According to r²SCAN, trigonal ThNi₇ intermetallic [P-3m1] has a cell volume per atom of 12.9 A^3/atom. At the r²SCAN level, the (101) surface of LaYV2O8 [I-4m2] (ending in La over 2 O, from the bulk band edges) shows a surface ionisation energy of 5.27 eV. According to HSE06 + spin-orbit coupling, holes in BaCdP2O7 [P-1] (remark: The holes are so heavy that they may hop rather than move in bands, which the calculation assumes) has a Seebeck coefficient at 900 K and a carrier concentration of 1e+18 cm⁻³ of 836 μV K⁻¹, a Seebeck coefficient at 900 K and a carrier concentration of 1e+19 cm⁻³ of 638 μV K⁻¹, a Seebeck coefficient at 900 K and a carrier concentration of 1e+20 cm⁻³ of 439 μV K⁻¹ and a Seebeck coefficient at 900 K and a carrier concentration of 1e+21 cm⁻³ of 242 μV K⁻¹. According to r²SCAN, Th5Np3S8 [R-3m] has an elastic constant C11 of 163 GPa, an elastic constant C12 of 63.5 GPa, an elastic constant C13 of 101 GPa, an elastic constant C33 of 127 GPa, an elastic constant C44 of 86.8 GPa and an elastic constant C14 of -51.2 GPa. According to SCAN, cubic yttrium scandium oxide (YSc₃O₆) [Ia-3] has a computed smallest valence-to-conduction band separation at the same k-point of 4.23 eV. At the LDA level, trigonal MoSnS₂Te₂ [P-3m1] shows a formation energy per atom of -0.33 eV/atom. In experiments on unstrained ZrRh3 (Pm-3m), the volume is 15.14 Å³/atom (diffraction). According to r²SCAN, L12 ZrRh₃ (+1.2% biaxial strain in the (111) plane) has a cell volume per atom of 15.4 A^3/atom. At the r²SCAN level, CrBON [Pmc21] (at 300 K) shows an intragranular κ_lat along the a axis (grain size 100 nm) of 31 W/mK, a grain-interior phonon thermal conductivity parallel to b at 100 nm grain size of 11 W/mK and an intragranular κ_lat along the c axis (grain size 100 nm) of 11 W/mK. According to r²SCAN, orthorhombic LaRhGa₄ intermetallic [Pmma] has an unscreened Drude plasma frequency ħω_p of 2.56 eV, a minimum Drude plasma frequency over polarization directions of 2.27 eV, a lowest plasmon energy of 14.05 eV, a solar absorptance of an opaque sample of 41 %, a visible light transmittance of a 10 nm film of 14 % and a spectral width of the hyperbolic regime of 0.00 eV. At the r2SCAN+U level, monoclinic calcium tungsten molybdenum oxide (Ca₂WMoO₆) [P2₁/c] shows an elastic constant C44 of 72.7 GPa, an elastic constant C55 of 61.5 GPa, an elastic constant C66 of 105 GPa, an elastic constant C15 of -1.9 GPa, an elastic constant C25 of 8.2 GPa and an elastic constant C35 of -7.6 GPa. According to r²SCAN, monoclinic rubidium platinum aluminum oxide (RbPt₃AlO₈) [Cm] has an energy above hull (E_hull) of 0.0 meV/atom, an E_coh of 4.72 eV/atom, a crystallographic density Dx of 8.87 g/cm3 and a heat of formation with spin-orbit effects included of -1.348 eV/atom. At the PET-OMat-S (machine-learned potential) level, L12 TiPt₃ [Pm-3m] (-1% uniaxial strain along [111]) (remark: without LO-TO splitting) shows a top zone-centre optical mode of 173 1/cm. At the r²SCAN level, triclinic rubidium copper niobium chloride (RbCuNb₃Cl₉) [P-1] shows a hole effective mass along a direction 13° from [111] of 22 mₑ and an effective mass of holes at 19° to the b-axis of 38 mₑ. According to r²SCAN, orthorhombic TaW₅Mo₆ intermetallic [Immm] has a maximum ρλ over the transport axes of 10.3 ×10⁻¹⁶ Ω m². At the GGA-PBEsol level, monoclinic Cs₂Al₂P₂S [C2/m] (-1% biaxial strain in the (001) plane) (remark: without LO-TO splitting) shows a top zone-centre optical mode of 444 1/cm. According to r²SCAN, hexagonal thulium manganese germanide (TmMn₆Ge₆) [P6/mmm] has a CIELAB lightness L* of 76, a CIE a* of 4, a CIELAB yellow-blue coordinate b* of 4 and a C* value in CIELAB color space of 6. At the r²SCAN level, hexagonal scandium zirconium iron antimonide (Sc₃Zr₃FeSb₂) [P-62m] shows a maximum ρλ over the transport axes of 67.0 ×10⁻¹⁶ Ω m² and a spin polarization of the current of 38 %. At the r²SCAN level, olivine-type Ca₂SnS₄ shows a cell volume per atom of 26.8 A^3/atom. In experiments on NbCo2Sn (Fm-3m), the saturation moment per atom is 0.172 μB. At the SCAN level, NbCo2Sn [Fm-3m] shows a magnetic moment of 0.75 Bohr magnetons per atom. According to r²SCAN, tetragonal Ba₂AuZn₃Sn₄ intermetallic [P-4m2] has a 450 nm reflectance of 56 %, a 550 nm reflectance of 55 %, a 633 nm reflectance of 52 % and a 650 nm reflectance of 52 %. At the r2SCAN+rVV10 level, monoclinic Ga₃AsSe₃ [Cm] shows a mean Bader charge on gallium atoms of 0.96 e, a mean Bader charge on arsenic atoms of -0.76 e and a mean Bader charge on selenium atoms of -0.71 e. According to r²SCAN, a zinc-for-platinum substitution (Zn_Pt) (next to 4 Co and 8 Pt) in orthorhombic CoPt₃ intermetallic [Pmmm] (16.7% Zn) has an average DOS within approximately ±0.4 eV of the Fermi level of 0.798 states/eV per atom, a spin polarisation near the Fermi level of -39.71 %, a total spin moment ms of the cell of 5.211 Bohr magnetons and a maximum local spin moment of 2.170 Bohr magnetons. At the r²SCAN level, NdZnPO [R-3m] shows a clamped-ion dielectric permittivity ε(∞) of 7.84, an ionic dielectric constant of 10.1, an optical refractive index of 2.80, a birefringence Δn of 0.172, an optical reflectivity at photon energies below Eg of 0.224 and an electronic polarizability of 11.8 Å³ per formula unit. According to r2SCAN+D3(BJ)-ATM, monoclinic yttrium aluminum indium nitride (Y₃Al₂InN₆) [C2/m] (on the lattice of Y3Sc2InN6) (remark: without LO-TO splitting) has a top zone-centre optical mode of 654 1/cm. At the GGA-PBEsol level, a (010)-oriented surface of orthorhombic Au₂ZnAl₂ intermetallic [Pmmn] (8.7 Å film) shows a surface energy γ of 1.13 J/m^2. According to r²SCAN, an ultrathin sheet of GeBiSbS₄ has a formation energy per atom of -0.24 eV/atom. At the r²SCAN level, BaBiAsO6 [P312] shows a vibrational free energy F_vib at T = 50 K of 65 meV/atom, a vibrational free energy F_vib at T = 100 K of 63 meV/atom, a vibrational free energy F_vib at T = 200 K of 52 meV/atom, a vibrational free energy F_vib at T = 298 K of 33 meV/atom, a vibrational free energy F_vib at T = 600 K of -59 meV/atom and a vibrational free energy F_vib at T = 1000 K of -237 meV/atom. At the r²SCAN level, rhombohedral Sc₂Zr₃ intermetallic [R-3m] shows a real part of the relative permittivity at 633 nm of -4.4 and an imaginary permittivity ε″ at 633 nm of 17. At the r2SCAN shifted to the HSE06 gap level, BaBiZnF7 [P21/c] shows a 589 nm refractive index along an indicatrix axis inclined at 21° to a of 1.64, a refractive index at 589 nm at 25° to the c axis of 1.66 and a RI at 589 nm (along b) of 1.67. According to HSE, interstitial N in MgZrN2 [I41/amd] (remark: further charges may be stable) has a (+2/+3) level relative to the valence band maximum of 0.13 eV, a (+2/+3) level's depth below the conduction band minimum of 1.47 eV, a (+1/+2) level relative to the valence band maximum of 0.49 eV, a (+1/+2) level's depth below the conduction band minimum of 1.10 eV, a (0/+1) level relative to the valence band maximum of 0.76 eV and a (0/+1) level's depth below the conduction band minimum of 0.84 eV. According to r²SCAN, monoclinic La₃Mg₂SbO₉ [P2₁/c] has a computed band gap of 4.40 eV. According to r2SCAN+rVV10, orthorhombic PdS₂(001) deposited on cubic LaN(100) has a work of separation (WoS) of 0.76 J/m^2, a minimum distance across the interface d_min of 2.93 Å and an interface dipole Δ of 1.33 eV.